Simulation summary

Calculations on CdInPSe (R3m) with r2SCAN and r2SCAN+rVV10 yield a static relative permittivity of 11.
With r2SCAN+rVV10, we obtain for As2Te3O11 (P-1) (at 300 K) a median mean free path of heat carriers of 28 nm, a thermal-conductivity-weighted median phonon group velocity of 2.2 km s⁻¹ and a median relaxation time τ of the heat carriers of 13 ps.
With r2SCAN with HSE06 band edges, we obtain for N on O's site in SrGa2O4 (P21/c) (site 4e at 0.45 0.14 0.47, in the growth that favours it most) a midgap formation energy of 2.20 eV.
Calculations on monoclinic La4N2S (C2/m, #12) with r2SCAN yield a ΔE_hull of 72 meV/atom, a cohesive energy per atom of 5.55 eV/atom and a ρ_calc of 6.06 g/cm^3.
With r2SCAN, we obtain for Cu2PtIn (P4/mmm) a theoretical band gap including spin-orbit coupling of 0.00 eV.
Calculations on rhombohedral Sc-Hf compound ScHf (R-3m, #166) with r2SCAN yield a heat of formation of 0.0 eV/atom.
With r2SCAN, we obtain for trigonal CdSb2O6 (P-31m, #162) an electric field gradient Vzz at O of -10.5 ×10²¹ V/m², a ηQ(O) of 0.47, an O NQCC (absolute value) of 6.48 MHz and a frequency of the uppermost O NQR line of 1.87 MHz.
With r2SCAN, we obtain for tetragonal K4UO2(PO4)2 (P4_2/nmc, #137) an electric field gradient Vzz at P of -3.60 ×10²¹ V/m² and a ηQ(P) of 0.93.
Calculations on Y4SbTe2Se (P2/m) with r2SCAN+rVV10 yield an elastic modulus c46 of 26.3 GPa.
With LDA, we obtain for hafnium incorporated on the niobium sublattice (Hf_{Nb}) in cation-ordered rock-salt trilithium niobate (1/4 substitution) a theoretical maximum gap around the Fermi energy of 3.793 eV and a theoretical HOMO-LUMO gap of 0.000 eV.
With G0W0@HSE06 with spin-orbit coupling, we obtain for half-Heusler LuPtSb (F-43m, #216) an E_inv (G0W0, negative for inverted bands) of 0.27 eV and a G₀W₀ margin of the topological class of 0.27 eV.
With r2SCAN+rVV10, we obtain for barium metal-I a ρ_calc of 3.64 g/cm^3, a cohesive energy per atom of 2.23 eV/atom and a density of states at the Fermi level of 1.137 per eV per atom. In experiments on it, the density is 3.594 g/cm³ (at STP) and the cohesive energy is 1.82 eV per atom (heat of atomization).
With r2SCAN+rVV10 with HSE06 band edges, we obtain for CuAlO2(01-12) (R-3m) with a BaAg5(10-10) (P6/mmm) overlayer (remark: this method failed a lab check: a barrier's change between two metals on one substrate) an electron injection barrier of 0.98 eV and a hole injection barrier of 2.52 eV.
Calculations on a native arsenic interstitial (As_{i}) in cubic Ga4Sb3As (P-43m, #215) with HSE06 (remark: further charges may be stable) yield a (+1/-1) thermodynamic transition level above the valence band edge of 0.37 eV and a (+1/-1) thermodynamic transition level below the conduction band edge of 0.10 eV.
With r2SCAN, we obtain for tetragonal dilithium tetraborate (Li2B4O7) (I4_1cd, #110) a maximum e33 over all directions of 0.80 C/m², a maximum longitudinal piezoelectric strain constant of 20.4 pC/N, a maximum shear piezoelectric coefficient d of 16.2 pC/N, an absolute hydrostatic piezoelectric constant dh of 16.3 pC/N, a highest longitudinal piezoelectric coefficient g of 300 mV m/N and a highest thickness coupling coefficient k_t² of 21.6 %.
Calculations on monoclinic barium vanadium trisulfide (BaVS3) (Cc, #9) (300 K) with r2SCAN yield a median mean free path of heat carriers of 8.3 nm, a thermal-conductivity-weighted median phonon group velocity of 1.9 km s⁻¹ and a median relaxation time τ of the heat carriers of 4.4 ps.
With r2SCAN+rVV10, we obtain for sulvanite Cu3NbTe4 a closest Cu–Te contact distance of 2.59 angstrom and a closest Nb–Te contact distance of 2.65 angstrom.
With r2SCAN+rVV10, we obtain for triclinic KSe4S5 (P-1, #2) a mean atomic volume of 29 Å3/atom.
Calculations on monoclinic tricalcium diphosphide (Ca3P2) (C2/m, #12) with r2SCAN+rVV10 yield a ΔE(VB1–VB2) of 0.08 eV.
Calculations on hexagonal Laves phase zirconium dialuminide with RPBE yield a heat of formation of -0.5 eV/atom. In experiments on it, the formation enthalpy is -168.9 kJ/mol (C14 Laves, MgZn2 type (hP12), 298 K, solution calorimetry in liquid Al).
With r2SCAN, we obtain for Ti6Nb3Au (P21/m) an orbital-resolved DOS at EF for Ti 3d (eV⁻¹ per Ti atom) of 1.05, an orbital-resolved DOS at EF for Nb 4d (eV⁻¹ per Nb atom) of 0.88 and an orbital-resolved DOS at EF for Au 5d (eV⁻¹ per Au atom) of 0.15.
With r2SCAN+rVV10, we obtain for SrZrO3(010) (Pnma) grown on GaAs(100) (F-43m), coincidence cell 2 a work of separation of 1.33 J/m², a minimum distance across the interface d_min of 1.88 angstrom and an interfacial dipole shift of -0.832 eV.
Calculations on Ac2CuO4 (I4/mmm) with r2SCAN yield a heat of formation of -2.8 eV/atom.
With r2SCAN, we obtain for monoclinic thallium strontium protactinium oxide (Tl3Sr2PaO6) (C2/m, #12) a closest Pa–O contact distance of 2.17 angstrom, a closest Sr–O contact distance of 2.52 angstrom and a closest Tl–O contact distance of 2.76 angstrom.